First-principles data

## ThTa2O7 (Imma)
r2SCAN+rVV10 results
mean atomic volume: 14.4 Å3/atom

## Ir3S8 (R-3)
r2SCAN meta-GGA results
mean atomic volume: 16.7 Å3/atom

## Ta4VMn5 (P4/mmm), +1% biaxial strain in the (001) plane
r2SCAN meta-GGA results
mean atomic volume: 13.9 Å3/atom

## Zr3Ni4Ge4 (Immm), biaxial ε_∥ = +2.4%, (001) plane
GGA-PBEsol results
mean atomic volume: 15.2 Å3/atom

## NaS2 (sodium tetrasulfide) (I-42d)
r2SCAN meta-GGA results
mean atomic volume: 22.6 Å3/atom
experimental value: volume = 22.62 Å³/atom (diffraction)

## CuCoCr2Te6 (P-4m2)
r2SCAN+rVV10 results
mean atomic volume: 24.4 Å3/atom

## scheelite-type calcium tungsten oxide
N12 results
mean atomic volume: 12.8 Å3/atom
experimental value: volume = 13.03 Å³/atom (diffraction)

## Ru6Al5Ge (Cmmm)
r2SCAN meta-GGA results
mean atomic volume: 13.3 Å3/atom

## InSn5Se6 (C2/m)
r2SCAN+rVV10 results
mean atomic volume: 26.5 Å3/atom

## 2H-tungsten disulphide (P63/mmc), under 3 GPa
r2SCAN+D3(BJ) results
mean atomic volume: 17.1 Å3/atom
experimental value: WS2 (P63/mmc) at ambient pressure: volume = 17.68 Å³/atom (diffraction)

## In2GaBr3 (Immm)
r2SCAN+rVV10 results
mean atomic volume: 33.3 Å3/atom

## Ag3O (P-3m1)
r2SCAN meta-GGA results
mean atomic volume: 14.9 Å3/atom
experimental value: Ag3O (P-31m): volume = 15.16 Å³/atom (diffraction)

## AuInTe4 (C2/m)
HSEsol+SOC results
mean atomic volume: 28.0 Å3/atom

## Ba2AgTl4Al3 (P-4m2)
DFT-LDA results
mean atomic volume: 25.7 Å3/atom

## NiRh6Ir2 (P-1)
r2SCAN meta-GGA results
mean atomic volume: 13.6 Å3/atom

## Sr6Pd3Zn (P21/m)
r2SCAN meta-GGA results
mean atomic volume: 34.8 Å3/atom

## K2CoAs2 (Cmcm)
GGA-PBE results
mean atomic volume: 27.4 Å3/atom

## AlB2P3 (P3m1), under 5 GPa
GGA-PBEsol results
mean atomic volume: 13.6 Å3/atom

## Sr3EuN2I2 (P3m1)
r2SCAN+rVV10 results
mean atomic volume: 26.0 Å3/atom

## ZrTiW2C3 (Cm)
r2SCAN meta-GGA results
mean atomic volume: 12.2 Å3/atom

## SiF4 (tetrafluorosilane) (I-43m)
HSE06+D3 results
remark: doubtful: two programs disagree under rVV10
mean atomic volume: 16.0 Å3/atom
experimental value: volume = 15.83 Å³/atom (diffraction)

## CuAgAsP3 (P21/c)
r2SCAN+rVV10 results
mean atomic volume: 18.1 Å3/atom

## HfNb3Si2C6 (P3m1)
MACE-MPA-0 (machine-learned potential) results
mean atomic volume: 13.5 Å3/atom

## Cd5SSeTe3 (R3m)
rev-vdW-DF2 results
mean atomic volume: 32.7 Å3/atom